First-principles data

r2SCAN+rVV10, from the elastic constants predicts that monoclinic Rb<sub>2</sub>Al<sub>2</sub>Sb<sub>3</sub> (C2/m) has a longitudinal sound speed of a polycrystal of 3.22 km/s, a shear sound speed of a polycrystal of 1.75 km/s and a Debye temperature from the elastic constants of 177 K.
r2SCAN gives orthorhombic FePdAu (Cmcm) an absorption of a small sphere in water (400 to 700 nm) of 16 μm²/μm³ and an absorption of a small sphere in water (700 to 1350 nm) of 5.3 μm²/μm³.
PBEsol gives tetragonal Ru<sub>2</sub>Cu<sub>3</sub>PtAl<sub>6</sub> (P4/mmm) a bulk modulus of 167 GPa.
r2SCAN predicts that cubic Al<sub>12</sub>Si (Im-3) (remark: metallic, and in good metals electrons carry most of the heat) has a bulk over shear modulus of 2.59, a longitudinal sound speed of 6.66 km/s, a transverse sound speed of 3.36 km/s, a mean sound speed of 3.77 km/s, a Debye temperature of 440 K and a minimum lattice thermal conductivity of 1.1 W/(m K).
r2SCAN gives Ti3CoAl2C (Fd-3m) a unscreened plasma energy of free electrons of 1.62 eV, a lowest plasmon of 18.41 eV, a sunlight absorbed by an opaque piece of 46 %, a daylight through a 10 nm film of 27 % and a mean interband ε2 from 800 to 2500 nm of 36.
r2SCAN gives monoclinic BiNb<sub>3</sub>O<sub>9</sub> (P2<sub>1</sub>/m) a r2SCAN gap without the coupling of 2.64 eV.
r2SCAN predicts that monoclinic VCrAs4 (Cm) has a shear modulus of 82.4 GPa, a Young's modulus of 192 GPa, a Poisson ratio of 0.16, a density of 6.90 g/cm³, a hydrostatic bulk modulus of 94.7 GPa and a universal anisotropy index of 0.22.
r2SCAN with HSE06 band edges gives Si on B's site in MgB7 (Imma) (site 8h at 0 0.14 0.38) (remark: further charges may be stable) a transition level above valence band (+1/0) of 2.15 eV and a transition level below conduction band (+1/0) of 0.01 eV.
r2SCAN gives monoclinic strontium hexahydroxocuprate(II) (P2_1/c, #14) an energy of formation of -1.6 eV/atom.
r2SCAN gives orthorhombic BaPd<sub>3</sub>Sb (Imma) a states at the Fermi level of 0.34 per eV per atom.
r2SCAN+rVV10 gives P-62m TaN(11-20) on top of Im-3m Ir<sub>3</sub>Ge<sub>7</sub>(100) a shortest distance across of 1.94 Å.
HSE06 predicts that cubic CuAl (Pm-3m) (+1.6% biaxial strain in the (001) plane) has a volume of 13 Å³/atom. In the lab, unstrained CuAl (C2/m) shows a volume of 14.03 Å³/atom (diffraction).
r2SCAN+rVV10 gives monoclinic ZnIn<sub>2</sub>F<sub>4</sub> (P2<sub>1</sub>/m) an electron mass (along b) of 0.44 m_e, an electron mass (at 2° from c) of 0.50 m_e and an electron mass (at 2° from the normal to the bc plane) of 1.1 m_e.
r2SCAN predicts that Y6SbP4 (Cmcm) has a calculated band gap of 0.0 eV.
r2SCAN gives the Pt<sub>Au</sub> defect (14-fold site) in tetragonal Ca<sub>4</sub>Au<sub>3</sub>Sb (I4/mmm) (1 in 12) a substitution energy of 0.1 eV.
r2SCAN+D3(BJ) predicts that monoclinic C<sub>4</sub>H<sub>8</sub>N<sub>2</sub>OS (P2<sub>1</sub>/c) has a lattice constant a of 4.771 Å, a lattice constant b of 14.36 Å, a lattice constant c of 9.429 Å, a density of 1.436 g/cm³, a mean distance to the nearest neighbour of 1.137 Å and a β of the conventional cell of 108.8 °. Measurements on it find a = 5.079, b = 14.342 Å (single crystal, 298 K, single-crystal X-ray diffraction, on the paper's own axes).